Ti4WC5 [R-3m], element: W
functional: a learned potential, harmonic, on a structure that the potential relaxed and DFT didn't
upper edge divided by lower edge of the lowest-frequency gap in the phonon spectrum computed with a machine-learning force field (1 without a gap): 1.23
ZPE (MLIP): 82.1 meV/atom
MLIP vibrational entropy S_vib at 298 K: 140 J/(mol K)
average vibrational frequency of W from a machine-learning potential: 136 cm⁻¹
1D u_rms (W, 298 K, ML potential): 0.052 Å

monoclinic Ta4CuC [Cm, No. 8]
functional: PET-MAD, harmonic, on a structure that the potential relaxed and DFT didn't
upper edge divided by lower edge of the lowest-frequency gap in the phonon spectrum computed with a machine-learning force field (1 without a gap): 2.08
ZPE (MLIP): 40.6 meV/atom
MLIP vibrational entropy S_vib at 298 K: 192.6 J/(mol K)

trigonal LaMgNi2Ge2 [P-3m1, No. 164]
functional: a learned potential, harmonic, on a structure that the potential relaxed and DFT didn't
upper edge divided by lower edge of the lowest-frequency gap in the phonon spectrum computed with a machine-learning force field (1 without a gap): 1.15
ZPE (MLIP): 30.9 meV/atom
MLIP vibrational entropy S_vib at 298 K: 203.4 J/(mol K)

tetragonal Sc3S4 [I4/mmm, No. 139]
functional: a learned potential, harmonic, on a structure that the potential relaxed and DFT didn't
upper edge divided by lower edge of the lowest-frequency gap in the phonon spectrum computed with a machine-learning force field (1 without a gap): 1
ZPE (MLIP): 43.9 meV/atom
MLIP vibrational entropy S_vib at 298 K: 174.3 J/(mol K)

monoclinic RuVO5 [P2/c, No. 13]
functional: a learned potential, harmonic, on a structure that the potential relaxed and DFT didn't
upper edge divided by lower edge of the lowest-frequency gap in the phonon spectrum computed with a machine-learning force field (1 without a gap): 1.01
ZPE (MLIP): 77.2 meV/atom
MLIP vibrational entropy S_vib at 298 K: 106.4 J/(mol K)

Nb7C2 [Pmn21]
functional: PET-MAD, harmonic, on a structure that the potential relaxed and DFT didn't
upper edge divided by lower edge of the lowest-frequency gap in the phonon spectrum computed with a machine-learning force field (1 without a gap): 1.94
ZPE (MLIP): 47.2 meV/atom
MLIP vibrational entropy S_vib at 298 K: 244.8 J/(mol K)

Ga4Ge3 [C2/m]
functional: PET-MAD, harmonic, on a structure that the potential relaxed and DFT didn't
upper edge divided by lower edge of the lowest-frequency gap in the phonon spectrum computed with a machine-learning force field (1 without a gap): 1
ZPE (MLIP): 28.7 meV/atom
MLIP vibrational entropy S_vib at 298 K: 258.3 J/(mol K)

tetragonal ordered ZnSe0.2S0.8 [I-4, No. 82]
functional: a learned potential, harmonic, on a structure that the potential relaxed and DFT didn't
upper edge divided by lower edge of the lowest-frequency gap in the phonon spectrum computed with a machine-learning force field (1 without a gap): 1.23
ZPE (MLIP): 38.3 meV/atom
MLIP vibrational entropy S_vib at 298 K: 60.4 J/(mol K)

Ge3MoN3 [P-1]
functional: PET-MAD, harmonic, on a structure that the potential relaxed and DFT didn't
upper edge divided by lower edge of the lowest-frequency gap in the phonon spectrum computed with a machine-learning force field (1 without a gap): 1.33
ZPE (MLIP): 69.9 meV/atom
MLIP vibrational entropy S_vib at 298 K: 140.7 J/(mol K)

monoclinic Si(NH2)2F2 [C2/m, No. 12]
functional: a learned potential, harmonic, on a structure that the potential relaxed and DFT didn't
upper edge divided by lower edge of the lowest-frequency gap in the phonon spectrum computed with a machine-learning force field (1 without a gap): 1.13
ZPE (MLIP): 203.3 meV/atom
MLIP vibrational entropy S_vib at 298 K: 81.0 J/(mol K)

hexagonal Co3SnGe2 [P6/mmm, No. 191]
functional: a learned potential, harmonic, on a structure that the potential relaxed and DFT didn't
upper edge divided by lower edge of the lowest-frequency gap in the phonon spectrum computed with a machine-learning force field (1 without a gap): 1
ZPE (MLIP): 35.1 meV/atom
MLIP vibrational entropy S_vib at 298 K: 183.0 J/(mol K)

trigonal YF3 [P-3c1, No. 165]
functional: a learned potential, harmonic, on a structure that the potential relaxed and DFT didn't
upper edge divided by lower edge of the lowest-frequency gap in the phonon spectrum computed with a machine-learning force field (1 without a gap): 1.03
ZPE (MLIP): 52.4 meV/atom
MLIP vibrational entropy S_vib at 298 K: 89.6 J/(mol K)
measured: YF3 (Pnma): standard entropy 88.72 J/(mol K) (298.15 K, calorimetric value)